Simulation summary

Hg2CrTa2Se6 in C2/m | r2SCAN+rVV10 | convex hull distance ΔE_hull 84 meV/atom | cohesive energy 4.11 eV per atom | total DOS at the Fermi energy 0.22 per eV per atom | γ_bare 5.7 mJ/(mol K²) | crystallographic density Dx 7.61 g/cm^3 | formation energy per atom including spin-orbit coupling -0.634 eV per atom
Mo3Co4Sn2 in P-3m1, #164 | PBEsol+DMFT | electronic specific heat coefficient Cel/T 104.13 mJ/(mol K²)
SrRh2IrGa4 in R-3m, #166 | r²SCAN | convex hull distance ΔE_hull 88 meV/atom | cohesive energy 4.51 eV per atom | total DOS at the Fermi energy 0.42 per eV per atom | γ_bare 7.84 mJ/(mol K²) | crystallographic density Dx 8.89 g/cm^3 | formation energy per atom including spin-orbit coupling -0.603 eV per atom
perovskite LuGaO3 in Pnma, #62 | r²SCAN | constant-volume heat capacity at 50 K 15.0 J/(mol K) | constant-volume heat capacity at 100 K 39.5 J/(mol K) | constant-volume heat capacity at 200 K 77.5 J/(mol K) | constant-volume heat capacity at 298 K 97.0 J/(mol K) | constant-volume heat capacity at 600 K 116.5 J/(mol K) | constant-volume heat capacity at 1000 K 121.5 J/(mol K)
CaNi5P2 in Immm, #71 | r²SCAN | convex hull distance ΔE_hull 6 meV/atom | cohesive energy 4.65 eV per atom | total DOS at the Fermi energy 0.64 per eV per atom | γ_bare 12.00 mJ/(mol K²) | crystallographic density Dx 6.40 g/cm^3
face-centered cubic Mo | PBEsol+DMFT | electronic specific heat coefficient Cel/T 3.306 mJ/(mol K²) [experimental value: Mo (Im-3m): Sommerfeld coefficient 1.83 mJ/(mol K²) (natural isotopic composition)]
NiRh2Ir in C2/m, #12 | r²SCAN | convex hull distance ΔE_hull 30 meV/atom | cohesive energy 5.65 eV per atom | total DOS at the Fermi energy 0.94 per eV per atom | γ_bare 8.84 mJ/(mol K²) | crystallographic density Dx 14.42 g/cm^3 | formation energy per atom including spin-orbit coupling 0.004 eV per atom
Sc5Rh4Al in P4/mmm, #123 | r²SCAN | convex hull distance ΔE_hull 12 meV/atom | cohesive energy 5.50 eV per atom | total DOS at the Fermi energy 0.34 per eV per atom | γ_bare 8.0 mJ/(mol K²) | crystallographic density Dx 6.44 g/cm^3
LiRuNiGa in F-43m, #216 | PBEsol+DMFT | electronic specific heat coefficient Cel/T 8.812 mJ/(mol K²)
BaNb2O6 in Pbam | r2SCAN, harmonic | upper bound over lower bound of the lowest forbidden phonon frequency range (DFT-r2SCAN, 1 if there is none) 1 | r2SCAN zero-point vibrational energy 63.8 meV/atom | DFT (r2SCAN) vibrational entropy at T = 298 K 194.4 J/(mol K)
K2CoO2 in P21/c, #14 | r2SCAN+U | constant-volume heat capacity at 50 K 33.5 J/(mol K) | constant-volume heat capacity at 100 K 70.0 J/(mol K) | constant-volume heat capacity at 200 K 98.0 J/(mol K) | constant-volume heat capacity at 298 K 109.5 J/(mol K) | constant-volume heat capacity at 600 K 120.0 J/(mol K) | constant-volume heat capacity at 1000 K 123.0 J/(mol K)
CuGaI4 in I-4, #82 | r2SCAN+rVV10 | constant-volume heat capacity at 50 K 84.0 J/(mol K) | constant-volume heat capacity at 100 K 121.2 J/(mol K) | constant-volume heat capacity at 200 K 141.0 J/(mol K) | constant-volume heat capacity at 298 K 145.8 J/(mol K) | constant-volume heat capacity at 600 K 148.8 J/(mol K) | constant-volume heat capacity at 1000 K 149.4 J/(mol K)
Ti8C5O3 in R-3m, #166 | r²SCAN | convex hull distance ΔE_hull 5 meV/atom | cohesive energy 6.98 eV per atom | total DOS at the Fermi energy 0.34 per eV per atom | γ_bare 13.0 mJ/(mol K²) | crystallographic density Dx 5.10 g/cm^3
PdCuP in F-43m, #216 | r²SCAN | convex hull distance ΔE_hull 101 meV/atom | cohesive energy 4.03 eV per atom | total DOS at the Fermi energy 0.48 per eV per atom | γ_bare 3.39 mJ/(mol K²) | crystallographic density Dx 7.67 g/cm^3
ScCu9Sn2 in R-3m | r²SCAN | convex hull distance ΔE_hull 91 meV/atom | cohesive energy 3.86 eV per atom | total DOS at the Fermi energy 0.50 per eV per atom | γ_bare 14.0 mJ/(mol K²) | crystallographic density Dx 8.31 g/cm^3 | formation energy per atom including spin-orbit coupling -0.060 eV per atom
YZn9Al2 in I41/amd, #141 | r²SCAN | convex hull distance ΔE_hull 50 meV/atom | cohesive energy 2.22 eV per atom | total DOS at the Fermi energy 0.22 per eV per atom | γ_bare 6.4 mJ/(mol K²) | crystallographic density Dx 6.44 g/cm^3
Mg3SnP2Se2 in Pmc21, #26 | PET-MAD, harmonic, at constant volume, on a structure that the potential relaxed and DFT didn't | harmonic heat capacity at 298 K by a learned potential 180.0 J/(mol K)
Ti4C in C2/m, #12 | PET-MAD, harmonic, at constant volume, on a structure that the potential relaxed and DFT didn't | harmonic heat capacity at 298 K by a learned potential 104.0 J/(mol K)
BaSrRh2Co2As4 in C222, #21 | PBEsol+DMFT | electronic specific heat coefficient Cel/T 28.68 mJ/(mol K²)
MnRhSe4 in P2/m | r2SCAN+rVV10 | convex hull distance ΔE_hull 52 meV/atom | cohesive energy 3.91 eV per atom | total DOS at the Fermi energy 0.42 per eV per atom | γ_bare 5.94 mJ/(mol K²) | crystallographic density Dx 6.58 g/cm^3
ScFe5 in P6/mmm, #191, +1.5% shear deformation between [1-100] and [11-20] | PBEsol+DMFT | electronic specific heat coefficient Cel/T 180.60 mJ/(mol K²)
Fe2Pd3 in Cmcm, #63 | r²SCAN | convex hull distance ΔE_hull 32 meV/atom | cohesive energy 4.44 eV per atom | total DOS at the Fermi energy 0.52 per eV per atom | γ_bare 6.15 mJ/(mol K²) | crystallographic density Dx 10.1 g/cm^3
VCoSi in Pnma, #62 | r2SCAN, harmonic, at constant volume | harmonic heat capacity CV at 298 K (r2SCAN) 63.0 J/(mol K)
Zr3Ti3Ge2P in P-62m, #189 | r²SCAN | convex hull distance ΔE_hull 0.0 meV/atom | cohesive energy 5.71 eV per atom | total DOS at the Fermi energy 0.25 per eV per atom | γ_bare 5.22 mJ/(mol K²) | crystallographic density Dx 6.25 g/cm^3
YCu3P2 in P-3m1, #164 | r²SCAN | convex hull distance ΔE_hull 54 meV/atom | cohesive energy 4.41 eV per atom | total DOS at the Fermi energy 0.06 per eV per atom | γ_bare 0.84 mJ/(mol K²) | crystallographic density Dx 6.35 g/cm^3
HP-Bi2O3 in P31c, #159 | r²SCAN | vibrational entropy at 50 K 23.0 J/(mol K) | vibrational entropy at 100 K 55.5 J/(mol K) | vibrational entropy at 200 K 109.0 J/(mol K) | vibrational entropy at 298 K 149.5 J/(mol K) | vibrational entropy at 600 K 229.5 J/(mol K) | vibrational entropy at 1000 K 291.5 J/(mol K) [experimental value: Bi2O3 (P21/c): standard entropy 152 J/(mol K) (298.15 K, evaluated compilation)]
ThWO4(TeO3) in P21/c, #14 | r²SCAN | vibrational entropy at 50 K 23 J/(mol K) | vibrational entropy at 100 K 67 J/(mol K) | vibrational entropy at 200 K 151 J/(mol K) | vibrational entropy at 298 K 220 J/(mol K) | vibrational entropy at 600 K 368 J/(mol K) | vibrational entropy at 1000 K 489 J/(mol K)
La3Ir2Pd2Ge4 in Immm, #71 | r²SCAN | convex hull distance ΔE_hull 0.0 meV/atom | cohesive energy 5.50 eV per atom | total DOS at the Fermi energy 0.57 per eV per atom | γ_bare 14.7 mJ/(mol K²) | crystallographic density Dx 9.44 g/cm^3 | formation energy per atom including spin-orbit coupling -0.969 eV per atom
Ag3In2GaO6 in C2/m, #12 | GGA-PBEsol | direction-averaged CLTE at 300 K 7.043 ppm/K | Grüneisen parameter at 300 K 1.086 | heat capacity at constant pressure (300 K) 247.0 J/(mol K) | S(298.15 K) 303.0 J/(mol K)
Zr6VIr5 in Cmmm | r²SCAN | convex hull distance ΔE_hull 105 meV/atom | cohesive energy 6.96 eV per atom | total DOS at the Fermi energy 0.60 per eV per atom | γ_bare 17.0 mJ/(mol K²) | crystallographic density Dx 12.16 g/cm^3 | formation energy per atom including spin-orbit coupling -0.754 eV per atom
LaTiAsO2 in Cmcm, #63 | r²SCAN | convex hull distance ΔE_hull 0.0 meV/atom | cohesive energy 6.23 eV per atom | total DOS at the Fermi energy 0.012 per eV per atom | γ_bare 0.15 mJ/(mol K²) | crystallographic density Dx 6.15 g/cm^3
TiIrCoRu in F-43m, #216 | PBEsol+DMFT | electronic specific heat coefficient Cel/T 97.24 mJ/(mol K²)